| compound | space group | system | theory | remark | formation energy per atom [eV atom⁻¹] | measured |
|---|---|---|---|---|---|---|
| CdAg2P2S6 | #15 | 2D sheet, 1-layer slab | LDA | doubtful: it includes the strain energy of another functional's geometry | -0.32 | - |
| iron(III) arsenate (FeAsO4) | #31 | - | r²SCAN+U | - | -1.49 | FeAsO4 (P21/c): formation enthalpy = -899 kJ/mol (298.15 K, calorimetry) |
| LiCl·2H2O | #14 | - | r²SCAN+rVV10 | - | -1.35 | LiCl(H2O)2 (phase not stated): formation enthalpy = -1013.6 kJ/mol (single crystal, 298.2 K) |
| LaAl4Cm3O12 | #155 | - | r2SCAN | - | -3.51 | - |
| Ga5Pt2Sc4 | #10 | - | r2SCAN | - | -0.82 | - |
| α-niobium hemicarbide | #62 | - | PET-MAD (a learned potential that was trained on r²SCAN), at its own relaxed structure and not DFT's | - | -0.59 | Nb2C (phase not stated): formation enthalpy = -45.4 kcal/mol (298 K) |
| In3Ru | #136 | - | revTPSS | - | -0.14 | - |
| kesterite SnZnCuAgSe4 | - | - | r²SCAN+rVV10 | - | -0.43 | - |
| CaAg2ZnIn | Imm2 | - | r2SCAN | - | -0.24 | - |
| RuRhAcO6 | #149 | - | r2SCAN | - | -1.80 | - |
| Al6Yb4PoO12 | #217 | - | r2SCAN | - | -3.13 | - |
| ScAc3Rb4S8 | #166 | - | r²SCAN+rVV10 | - | -2.10 | - |
| Li2NaSb | #225 | - | r²SCAN+rVV10 | - | -0.69 | - |
| Nb2La2SiO9 | #12 | - | r²SCAN-L | doubtful: it includes the strain energy of another functional's geometry | -3.17 | - |
| IrSc3C4 | #12 | - | r2SCAN | - | -0.63 | - |
| GaCoPt2 | #123 | - | r2SCAN | - | -0.42 | - |
| HgFrSb | #194 | - | r²SCAN+rVV10 | - | -0.44 | - |
| Tl3TbY2Te6 | C2/m | - | r²SCAN+rVV10 | - | -1.24 | - |
| MnMgTe4 | #14 | - | r2SCAN | - | -0.56 | - |
| PdIrNi4Ge2 | #115 | - | HSE06 | - | -0.23 | - |
| VW2S3Se3 | #8 | - | rev-vdW-DF2 | - | -0.78 | - |
| chalcopyrite AgAlSe2 | I-42d | - | HSEsol | - | -0.75 | - |
| RuLaP2 | #11 | - | r2SCAN | - | -1.15 | - |
| Li2Ge2TeSe2 | #166 | - | r²SCAN+rVV10 | - | -0.60 | - |